Calculated properties

Q: What does BLYP give for BiNbO4 (space group Pnna)?
A: The average volume per atom is 15.2 Å³/atom.
As measured, it has a volume of 13.83 Å³/atom (diffraction).

Task: estimate the r²SCAN+rVV10 with HSE06 band edges result for Sn vacancy in K3PaSn2S6 (space group C2/m).
Answer: transition level ε(0/2−) measured from the VBM 0.38 eV and transition level ε(0/2−) measured down from the CBM 1.68 eV

Q: What does r²SCAN+rVV10 with HSE06 band edges give for the trigonal La<sub>2</sub>O<sub>3</sub>(0001)/Zn<sub>2</sub>V<sub>2</sub>O<sub>7</sub>(110) heterojunction?
A: The valence band step from the substrate to the film is -0.0264 eV and the conduction band step from the substrate to the film is 1.80 eV.

Task: estimate the r2SCAN result for Al<sub>5</sub>CuMo<sub>2</sub> (space group P4/mmm, #123).
Answer: colour parameter L* 76, CIE a* 0.00, b* -2 and CIELAB chroma C* 2